formula, space group, case, measured, method, remark, result
Rb₂CeNpN₄, #10, -, -, r2SCAN meta-GGA, -, formation energy -1.02 eV per atom
Sr2CuO2Br2, I4/mmm, at 300 K, -, r2SCAN+rVV10, -, lattice thermal conductivity 4.0 W/(m K); isotopically pure lattice thermal conductivity 4.1 W/(m K); lattice thermal conductivity in 100 nm grains 3.2 W/(m K); lattice thermal diffusivity 2.1 mm²/s; isochoric heat capacity 1.94 MJ/(m³ K); heat capacity weighted anharmonic linewidth percent of frequency 2.5
LaNiRhSnAs, #129, -, -, r2SCAN meta-GGA, -, states at the Fermi level per eV per atom of its element (As 4s) 0.080; states at the Fermi level per eV per atom of its element (As 4p) 0.45
Ag₃Te, #221, -, -, r2SCAN meta-GGA, -, states at the Fermi level per eV per atom of its element (Ag 4d) 0.029; states at the Fermi level per eV per atom of its element (Te 5s) 0.040; states at the Fermi level per eV per atom of its element (Te 5p) 0.30
Y₂In, #62, -, -, r2SCAN meta-GGA, -, magnetisation 0.12 T; spin polarisation at Fermi level 45 %
Y₄HfZrC₆, #12, -, -, r2SCAN meta-GGA, -, formation energy -0.47 eV per atom
La2Rh2PdGe3, Amm2, -, -, PET-MAD-S 1.6 (machine-learned potential), -, lowest optical phonon at the zone centre (negative if imaginary) 68.26 cm⁻¹
orthorhombic CuSe₂ (010)/monoclinic BiS₂ (110), -, -, -, r2SCAN+rVV10, -, shortest distance across 3.10 Å; interface dipole 0.33 eV
CrSnIrO₆, #102, -, -, r2SCAN+U shifted to the HSE06 gap, -, calculated onset above band gap 0.01 eV; onset of direct absorption at 10 per μm 1.21 eV; direct absorption at 589 nm 21 per μm; efficiency of an ideal solar cell 0.5 μm thick by direct absorption 33.2 %
CuMg₂GaSe₄, #121, "Li replacing Mg (Li_Mg), at the defect's most favorable μ limit", -, r2SCAN with HSE06 band edges, further charges may be stable, formation energy with Fermi level in mid gap 0.16 eV
BaPt6Ga4, P-6m2, -, -, r2SCAN meta-GGA, -, states at the Fermi level 0.47 per eV per atom
Ba₃Ru₂IrO₉, #166, "(011̄2) surface, outermost layer a half-occupied layer of O, subsurface BaO", -, r2SCAN meta-GGA, -, work function 3.48 eV
Ba2CaS3, P-3m1, -, -, DD-RSH-CAM, -, calculated smallest direct gap 4.010 eV
LiAuGa₂Te₄, #82, -, -, r2SCAN+rVV10, -, energy above hull 24 meV/atom; cohesive energy 3.16 eV/atom; density 6.04 g/cm³; formation energy with spin-orbit coupling -0.456 eV/atom
Na(110) on Pt2Si(100) (ThH2 structure), -, -, -, r2SCAN+rVV10, -, work of separation 1.92 J/m²; work of adhesion (at most twice the metal's surface energy) 0.53 J/m²; contact angle 0 degrees; spacing 2.04 Å
HgZn2Se3, Fdd2, -, -, r2SCANh, -, volume 24.7 Å³ per atom
LaNi₅Sn₂, #71, -, -, r2SCAN meta-GGA, -, plasma frequency 3.29 eV; rms Fermi velocity 2.78 ×10⁵ m/s; resistivity times mean free path 14.0 ×10⁻¹⁶ Ω m²; lowest plasma frequency 2.83 eV; highest plasma frequency 3.95 eV; resistivity times mean free path along best axis 9.86 ×10⁻¹⁶ Ω m²
BaLa₂In₂O₇, #136, Ba vacancy (V_Ba), -, r2SCAN with HSE06 band edges, -, transition level above valence band (-1/-2) 0.82 eV; transition level below conduction band (-1/-2) 3.26 eV
orthorhombic Li₂NiO₂, -, -, -, r2SCAN+U, -, electron density of states mass 3.2 m_e; effective density of conduction states at 300 K 1.5e+20 per cm³; distance to the next conduction band 3.09 eV; hole mass 3.0 m_e; hole density of states mass 6.0 m_e; effective density of valence states at 300 K 3.6e+20 per cm³
Sr₂Bi₂O₂Te₃, #12, "neutral antisite Te on the Bi sublattice (Te_Bi), 27 atoms per supercell, pure elements as reference", -, SevenNet-0 (machine-learned potential), -, formation energy 0.63 eV
ScAsS, #129, -, -, HSE06 hybrid DFT, -, calculated band gap 0.00 eV
NiPdSi, #189, (112̄1) surface, -, r2SCAN meta-GGA, "on the NiSi side of (11−21), C nearest to Ni, O to Si, at a higher saddle than the lowest, with the bond at 1.22 Å", transition-state energy for splitting CO2 in r2SCAN 0.35 eV
δ-AlO(OH), #31, -, "bulk modulus 152 GPa (powder, static compression)", revTPSS, -, bulk modulus 166 GPa
UCo₂Ni₂Sn, #44, 1/1 superlattice, -, DFT-LDA, -, density of states within about 0.4 eV of the Fermi level 1.450 states/eV per atom